First-principles data

Crystal; Symmetry; Case; measured; Theory; Remark; Result
Be2Si2AsP3; No. 5; -; -; AFQMC on cohesion (with the RPA's size correction); -; "AFQMC atomization energy per atom 4.19 eV per atom; proportion of the cohesion energy arising from correlation effects 40 %"
NbSbO5; No. 15; -; -; r2SCAN meta-GGA; -; single-crystal elastic constant C46 3.5 GPa
K2TlCdF5; Immm; -; -; r2SCAN meta-GGA; -; electron effective mass m* 1.00 mₑ
Ni5GaB; No. 123; -; -; r2SCAN meta-GGA; metallic, and in good metals electrons carry most of the heat; "bulk-to-shear modulus ratio 2.69; P-wave velocity V_P 6.17 km s⁻¹; transverse sound velocity 3.07 km s⁻¹; mean sound velocity v_m 3.45 km s⁻¹; characteristic Debye temperature Θ 471 K; κ_ph,min 1.4 W/mK"
B27-titanium monoboride; -; (112) face; -; r2SCAN meta-GGA; -; surface formation energy 3.3 J/m^2
Zn2GeSiN4; P21; -; -; r2SCAN meta-GGA; -; "single-crystal elastic constant C44 106 GPa; single-crystal elastic constant C55 119 GPa; single-crystal elastic constant C66 93.0 GPa; single-crystal elastic constant C15 -0.8 GPa; single-crystal elastic constant C25 -2.9 GPa; single-crystal elastic constant C35 -1.1 GPa"
Er2Cu2O5; No. 33; -; -; r2SCAN meta-GGA; -; incompressibility 138 GPa
Si (100) with a RhGe overlayer; -; -; -; r2SCAN with HSE06 band edges; -; "φ_Bn 0.58 eV; φ_Bp 0.54 eV"
CaMgPd; No. 189; -; -; r2SCAN meta-GGA; -; "real part of the dielectric function at 633 nm -13; imaginary part of the dielectric function at 633 nm 7.9"
CrSbTe; No. 198; T/K = 300; -; r2SCAN meta-GGA; -; "lattice thermal conductivity (k_L) 14 W/mK; isotopically pure lattice thermal conductivity 15 W/mK; lattice thermal conductivity at a grain size of 100 nm 6.4 W/mK; phonon thermal diffusivity D_ph 8.9 mm²/s; isochoric heat capacity per unit volume 1.60 MJ/(m³ K); anharmonic phonon line width in % of frequency (heat-capacity-weighted average) 0.47"
Cs2CaSe2; No. 72; -; -; HSEsol; -; V/N 41 Å³ per atom
1T-palladium diselenide; -; -; PdSe2 (layered pentagonal, Pbca): band gap = 0.49 eV (300 K, photoconductor spectral response); HSEsol; -; calculated E_gap 0.0 eV